Al5Bi3Se3 [Pmm2]
functional: DFT-r2SCAN
volume: 30 Å³/atom

high-temperature hexagonal barium aluminate, +2.4% [0001] uniaxial strain
functional: DFT-PBEsol
volume: 15 Å³/atom
lab value: unstrained BaAl2O4 (P6322): volume 14.82 Å³/atom (diffraction)

SrRu2Si2 [#70]
functional: DFT-r2SCAN
volume: 19 Å³/atom

SiCN2 [Pmn21], +3% biaxial strain in the (001) plane
functional: MACE-MPA-0 (machine-learned potential)
volume: 10 Å³/atom

BeI2 [I41/acd]
functional: vdW-DF2
volume: 36 Å³/atom
lab value: volume 33.01 Å³/atom (diffraction)

TiIrCo2 [#123]
functional: DFT-r2SCAN
volume: 12 Å³/atom

HfSiF8 [Cccm]
functional: r²SCAN+rVV10
volume: 13 Å³/atom

Li2CaMgP2 [#156]
functional: SCAN
volume: 18 Å³/atom

Mg35Se [P3m1]
functional: DFT-r2SCAN
volume: 22 Å³/atom

BaIr2Sn4 [#62]
functional: DFT-r2SCAN
volume: 23 Å³/atom

ordered In0.5Ga0.5P [#25]
functional: PBEsol+D3
volume: 18 Å³/atom

Ca2Au5Sn [I4mm]
functional: DFT-r2SCAN
volume: 23 Å³/atom

Mg7Co2O9 [#225]
functional: DFT-HSE06
volume: 9 Å³/atom

Hf2Cu2Sn [P4/mbm]
functional: DFT-r2SCAN
volume: 18 Å³/atom

BaY2Ag3 [#123]
functional: PET-OMat-S (machine-learned potential)
volume: 27 Å³/atom

wurtzite CdSe [P63mc], -1.5% uniaxial strain along [11-20]
functional: bond-order (force field)
volume: 27 Å³/atom
lab value: unstrained CdSe (P63mc): volume 28.05 Å³/atom (diffraction)